DFT-HSE06 run on YIn3GaN5 [R3m, rhombohedral] finished: lowest optical phonon at the zone centre (negative if imaginary) = 42.11 cm⁻¹
DFT-r2SCAN run on Ca3Pt3Ga8 [C2/m] finished: unscreened plasma energy of free electrons = 3.71 eV, least unscreened plasma energy over polarisations = 2.58 eV, lowest plasmon = 14.17 eV, plasmonic quality −ε1/ε2 at 633 nm = 0.14, sunlight absorbed by an opaque piece = 37 %, daylight through a 10 nm film = 21 %
DFT-r2SCAN run on Zr5Pb3O [P63/mcm, hexagonal] finished: shear modulus = 48.7 GPa, Young's modulus = 129 GPa, Poisson ratio = 0.32, density = 9.84 g/cm³, hydrostatic bulk modulus = 119 GPa, universal anisotropy index = 0.32
DFT (LDA) run on PdTe [Fm-3m] finished: volume = 20.2 Å³ per atom; vs lab value: PdTe (P63/mmc): volume = 21.17 Å³/atom (diffraction)